compound  space group  system  method  remark  calculated Eg [eV]  measured
Rb3H3O  Cmc21, No. 36  -  HSE06  -  4.54  -
hexagonal GaInO3  P63/mmc, No. 194  at 9 GPa  PBEsol  -  1.83  GaInO3 (β-Ga2O3 type, C2/m) at ambient pressure: band gap = 3.3 eV (approximate)
ordered Ge0.75Si0.25  P3m1, No. 156  -1.5% biaxial strain in the (0001) plane  r2SCAN  -  0.34  -
zinc silicon nitride  P3m1, No. 156  +2% biaxial strain in the (0001) plane  PBEsol+U  -  0.93  -
ordered Mg0.75Cd0.25S  P-43m, No. 215  -4.5% biaxial strain in the (111) plane, other dimensions held  PBE0@PBE  -  4.71  -
alpha-trimagnesium diantimonide  -  -1.5% uniaxial strain along [11-20]  PBE  doubtful: the gap is so narrow that the bands may be crossed or inverted  0.10  unstrained Mg3Sb2 (P-3m1): band gap = 0.82 eV (0 K)
VO(OH)  Cmc21  -  r2SCAN+rVV10  -  0.79  -
ZnBa2Br6  Fm-3m, No. 225  -  HSE06  -  4.29  -
Ga2VTi5  P-4m2, No. 115  -  PBEsol  -  0.00  -
HgTl4Te3  Ibam, No. 72  -  HSE06  -  0.41  -
Mn4BiCsCl6  F-43m, No. 216  -  r2SCAN+U+rVV10  -  2.42  -
ordered Mg0.5Zn0.5O  P-4m2, No. 115  -  SCAN  -  2.43  Mg0.5Zn0.5O (alloy): band gap = 4.5 eV (film, metastable solid solution)
Si2B11O10S7  P-1, No. 2  -  r2SCAN+rVV10  -  3.24  -
NaBrCl4  P4/mbm, No. 127  -  HSE06  -  2.99  -
Tl2PtSe  I4/mcm, No. 140  -  HSE06  -  0.00  -
ordered In0.5Al0.5P  P-4m2, No. 115  -1.6% uniaxial strain along [110]  GLLB-SC  -  2.50  In0.5Al0.5P (zincblende random alloy, F-43m): smallest direct gap = 2.6 eV (film, low-temperature optical absorption)